PBEsol predicts that La6MoS12 in R-3 has an atomic volume of 25.4 Å3/atom.
LDA predicts that rhombohedral Sn6InCu in No. 148 (uniaxially strained by -2.4% along [1-100]) has an atomic volume of 25.0 Å3/atom.
When V2MgO4 (Fd-3m) is measured, the volume is 10.66 Å³/atom (diffraction). r2SCAN+U gives triclinic V2MgO4 in No. 1 an atomic volume of 10.7 Å3/atom.
LDA gives MgYCu2 in Fm-3m an atomic volume of 17.0 Å3/atom.